{"compound": "Ba2MgAg2", "space_group": "P4/mbm", "method": "r²SCAN", "volume [Å³/atom]": 33.7}
{"compound": "TiZrSnS₆ (titanium zirconium tin sulfide)", "space_group": "No. 8", "system": "biaxial ε_∥ = -0.8%, (001) plane", "method": "MACE-MPA-0+D3(BJ) (machine-learned potential)", "volume [Å³/atom]": 20.8}
{"compound": "intermetallic AgZn", "space_group": "No. 63", "method": "r²SCAN", "volume [Å³/atom]": 15.6, "measured": "AgZn (Pm-3m): volume = 15.72 Å³/atom (diffraction)"}
{"compound": "Cu₃S₂ (copper sulfide)", "space_group": "No. 8", "method": "r²SCAN", "volume [Å³/atom]": 16.1}